DFT results

Ce3NiSiS7 in P63 was studied in r2SCAN, where its ΔE_hull equals 8 meV per atom, its E_coh equals 5.29 eV atom⁻¹, its electronic DOS g(E_F) equals 0.39 per eV per atom, its bare Sommerfeld coefficient equals 11.0 mJ/(mol K²) and its calculated density equals 4.68 g/cm^3. Within r2SCAN, La2ZnGe6 in Cmce is found to have a ΔE_hull of 0.0 meV per atom, an E_coh of 4.16 eV atom⁻¹, an electronic DOS g(E_F) of 0.33 per eV per atom, a bare Sommerfeld coefficient of 7.11 mJ/(mol K²) and a calculated density of 6.57 g/cm^3. Within PBEsol+DMFT, CCoMgNi2 in No. 123 is found to have an electronic specific-heat coefficient γ of 11.190 mJ/(mol K²). Hf2IrTi3 in No. 194 was studied in r2SCAN, where its ΔE_hull equals 0.0 meV per atom, its E_coh equals 6.10 eV atom⁻¹, its electronic DOS g(E_F) equals 1.22 per eV per atom, its bare Sommerfeld coefficient equals 17.34 mJ/(mol K²), its calculated density equals 10.64 g/cm^3 and its formation energy with SOC equals -0.454 eV atom⁻¹. GdFeO3 in Pnma was studied in r²SCAN+U, where its molar heat capacity at constant volume at 50 K equals 15.5 J/(mol K), its molar heat capacity at constant volume at 100 K equals 41.5 J/(mol K), its molar heat capacity at constant volume at 200 K equals 81.0 J/(mol K), its molar heat capacity at constant volume at 298 K equals 100.0 J/(mol K), its molar heat capacity at constant volume at 600 K equals 117.5 J/(mol K) and its molar heat capacity at constant volume at 1000 K equals 122.0 J/(mol K). Cu2S2Sr in No. 141 was studied in harmonic phonons in HSE06 (as a correction to r²SCAN's), where its vibrational contribution to the entropy at T = 298 K at the HSE06 level equals 190.5 J/(mol K), its HSE06 harmonic constant-volume heat capacity C_V at 298 K equals 115.5 J/(mol K), its ω_upper/ω_lower of the lowest phonon gap (HSE06, 1 if none) equals 1.29, its highest zone-centre mode wavenumber from HSE06 neglecting LO/TO splitting equals 395 1/cm, its minimum phonon frequency ω_min from the HSE06 hybrid functional (negative if imaginary, otherwise 0) equals 0 1/cm and its lowest ω_opt(Γ) from HSE06 (< 0 if imaginary) equals 40 1/cm. As2OYb4 in No. 139 was studied in r2SCAN, where its ΔE_hull equals 22 meV per atom, its E_coh equals 4.28 eV atom⁻¹, its electronic DOS g(E_F) equals 0.14 per eV per atom, its bare Sommerfeld coefficient equals 2.31 mJ/(mol K²), its calculated density equals 9.28 g/cm^3 and its formation energy with SOC equals -1.870 eV atom⁻¹. Within PBEsol+DMFT, Ag5Co6Ta in No. 65 is found to have an electronic specific-heat coefficient γ of 263.5 mJ/(mol K²). Cd3Na3O8Ru in No. 166 was studied in r2SCAN, where its ΔE_hull equals 61 meV per atom, its E_coh equals 3.66 eV atom⁻¹, its electronic DOS g(E_F) equals 0.27 per eV per atom, its bare Sommerfeld coefficient equals 9.4 mJ/(mol K²) and its calculated density equals 5.23 g/cm^3. Within r²SCAN+rVV10, Gd2BiI2 in P-3m1 is found to have a ΔE_hull of 15 meV per atom, an E_coh of 4.15 eV atom⁻¹, an electronic DOS g(E_F) of 0.39 per eV per atom, a bare Sommerfeld coefficient of 4.55 mJ/(mol K²), a calculated density of 7.17 g/cm^3 and a formation energy with SOC of -1.326 eV atom⁻¹. Au4Cd in No. 87 was studied in r²SCAN, harmonic, at constant volume, where its molar heat capacity at constant volume at 298 K (harmonic, r²SCAN) equals 123.0 J/(mol K). Within r2SCAN, Ni2Sc2Zn in No. 127 is found to have a ΔE_hull of 67 meV per atom, an E_coh of 4.19 eV atom⁻¹, an electronic DOS g(E_F) of 0.81 per eV per atom, a bare Sommerfeld coefficient of 9.60 mJ/(mol K²) and a calculated density of 5.74 g/cm^3. Nb3Sb in No. 223 (under 4 GPa) was studied in PBEsol, where its lowest zone-center optical phonon frequency (negative if imaginary) equals 118.3 1/cm, its mean linear expansion coefficient α at 300 K equals 6.230 ppm/K, its mean Gruneisen parameter ⟨γ⟩ (300 K) equals 1.711, its heat capacity at constant pressure (300 K) equals 95.96 J/(mol K) and its 298.15 K entropy equals 123.08 J/(mol K). Experimentally, Nb0.75Sb0.25 (alloy, Pm-3n) at ambient pressure has a heat capacity of 24.45 J/(mol K) (300 K, heat-pulse calorimetry). Within r2SCAN, Ge2MnZr2 in No. 127 is found to have a ΔE_hull of 73 meV per atom, an E_coh of 5.18 eV atom⁻¹, an electronic DOS g(E_F) of 0.62 per eV per atom, a bare Sommerfeld coefficient of 7.35 mJ/(mol K²) and a calculated density of 7.06 g/cm^3. BiInTe in No. 62 was studied in r²SCAN+rVV10, harmonic, where its ratio of upper to lower edge energy of the lowest-energy phonon gap with the r2SCAN meta-GGA (taken as 1 if gapless) equals 1.2, its zero-point energy (ZPE) calculated with r2SCAN equals 17.5 meV per atom and its entropy of lattice vibrations at 298 K at the r2SCAN level equals 147.3 J/(mol K). InSb-IV in Cmcm was studied in r²SCAN+rVV10, where its molar heat capacity at constant volume at 50 K equals 30.6 J/(mol K), its molar heat capacity at constant volume at 100 K equals 43.2 J/(mol K), its molar heat capacity at constant volume at 200 K equals 48.0 J/(mol K), its molar heat capacity at constant volume at 298 K equals 49.0 J/(mol K), its molar heat capacity at constant volume at 600 K equals 49.6 J/(mol K) and its molar heat capacity at constant volume at 1000 K equals 49.8 J/(mol K). Experimentally, InSb (F-43m) has a heat capacity of 49.1 J/(mol K) (273.2 K). Within r2SCAN, AgAsO5Sn in No. 15 is found to have a molar heat capacity at constant volume at 50 K of 35.2 J/(mol K), a molar heat capacity at constant volume at 100 K of 76.0 J/(mol K), a molar heat capacity at constant volume at 200 K of 124.8 J/(mol K), a molar heat capacity at constant volume at 298 K of 151.2 J/(mol K), a molar heat capacity at constant volume at 600 K of 183.2 J/(mol K) and a molar heat capacity at constant volume at 1000 K of 192.8 J/(mol K). Co5CuPt2 in No. 65 was studied in PBEsol+DMFT, where its electronic specific-heat coefficient γ equals 102.56 mJ/(mol K²). A15 V3Ge in Pm-3n (+1.2% shear strain between [001] and [110]) was studied in PBEsol+DMFT, where its electronic specific-heat coefficient γ equals 23.848 mJ/(mol K²). Experimentally, unstrained V3Ge (Pm-3n) has a Sommerfeld coefficient of 30 mJ/(mol K²). AlC2InNb4 in No. 187 was studied in r2SCAN, where its ΔE_hull equals 6 meV per atom, its E_coh equals 6.42 eV atom⁻¹, its electronic DOS g(E_F) equals 0.44 per eV per atom, its bare Sommerfeld coefficient equals 8.32 mJ/(mol K²) and its calculated density equals 7.34 g/cm^3. Within PBEsol+DMFT, MoCu2Ni in P4/mmm is found to have an electronic specific-heat coefficient γ of 20.972 mJ/(mol K²). CuSi4Ti2 in No. 63 was studied in r²SCAN+DMFT at 600 K with a fixed double counting, where its magnetic-ion contribution to the states at the poorer edge of the DMFT gap (0 if there is no gap or a wide band sets it) equals 0.00 % and its electronic heat capacity coefficient by DMFT equals 4.97 mJ/(mol K²). Within r²SCAN+rVV10, harmonic, at constant volume, scandium sesquitelluride (Sc2Te3) in No. 11 is found to have a molar heat capacity at constant volume at 298 K (harmonic, r²SCAN) of 119.5 J/(mol K). Within r2SCAN, InPdTi6 in No. 200 is found to have a lowest zone-center optical phonon frequency (negative if imaginary) of 120.6 1/cm, a mean linear expansion coefficient α at 300 K of 9.939 ppm/K, a mean Gruneisen parameter ⟨γ⟩ (300 K) of 1.625, a heat capacity at constant pressure (300 K) of 195.92 J/(mol K) and a 298.15 K entropy of 253.92 J/(mol K).